DFT results

crystal  space group  case  theory  remark  theoretical band gap [eV]  lab value
SrCr2(SeO3)4  P2/m  -  r²SCAN+U  -  3.26  -
ScCu2GaO4  P-3m1  +0.75% biaxial strain in the (0001) plane  HSE06  -  2.43  -
CdF2  P42/mnm  (110) surface, 7.2 Å film  HSEsol+SOC  -  4.66  bulk CdF2 (Fm-3m): band gap 7.8 eV (an indirect gap, at an unstated temperature)
SrSiS3  C2/m  -  HSE06  -  3.63  -
RuGa2  Fddd  at 6 GPa  r²SCAN  -  0.29  RuGa2 (Fddd) at ambient pressure: band gap 0.36 eV (polycrystal, 95% dense, Arrhenius fit of resistivity above 500 K)
ordered Ga0.75Al0.25N  R3m  +1.6% uniaxial strain along [11-20]  HSEsol+SOC  -  3.44  Ga0.75Al0.25N (alloy, P63mc): band gap 3.95 eV (film, 106 nm, 300 K, spectroscopic ellipsometry)
Cu2Sn3  P63/mmc  -  BEEF-vdW  -  0.00  -
SrCuIrGe2  I-4m2  -  HSE06  -  0.00  -
SrCu2SiS4  P3_121  -  HSE06  -  3.30  band gap 3.04 eV (powder, 295 K, diffuse reflectance)
Nd3BeAlS7  P6_3  -  DD-r²SCANH  4f levels left out  4.15  -
K3Ra2UO6  C2/m  -  HSE06  -  3.06  -
Nb8Ag  I4/mmm  +1% biaxial strain in the (001) plane  HSE06  -  0.00  -
ZrRuFeGe  F-43m  -  HSE06  -  1.41  -
AuGeN  C2/m  -  r²SCAN  -  0.00  -
Mg4Zn3Cd3Se8Te2  Cm  -  HSE06  -  1.59  -
Cs2Al2O(PO4)2  P-1  -  HSE06  -  6.80  -
ScGaWO6  P-31c  -  AM05  -  2.22  -
Ba2SmRuO6  Fm-3m  -  HSE06  4f levels left out  2.23  -
ordered Ba0.8Sr0.2Zn  P4/mmm  -  r²SCAN  -  0.00  -
La2Au6Al  P-3m1  +0.8% uniaxial strain along [0001]  PBEsol  -  0.00  -
ScZr2P  Cmcm  -  LDA  -  0.00  -
Tl2CaMgCl6  C2/m  -  HSE06  -  5.01  -
C16H14N2O3S  P-1  -  HSE06  -  3.50  -
ordered Sc0.25Al0.75N  Cm  -  DD-r²SCANH  -  5.81  -
Sm6TaO12  R-3  -  HSE06  4f levels left out  1.69  -
V2CoGe  P21/m  -  r²SCAN  -  0.00  -
SrAl2Ge2O8  C2/c  -  r²SCAN  -  4.60  -
Zr2PN  P6_3/mmc  -  r²SCAN  -  0.00  -
rock-salt SnSb  Fm-3m  -  vdW-DF-C09  -  0.00  SnSb (phase not stated): band gap 0 eV (a metal, no gap)
Hf3Se4Te2  C2/m  isolated sheet, 1 layer  r²SCAN  -  0.33  -
Ni2MnSnO6  R3  -  HSE06  -  2.38  -
Rb2YBiSe4  P2/m  -  HSE06  -  2.42  -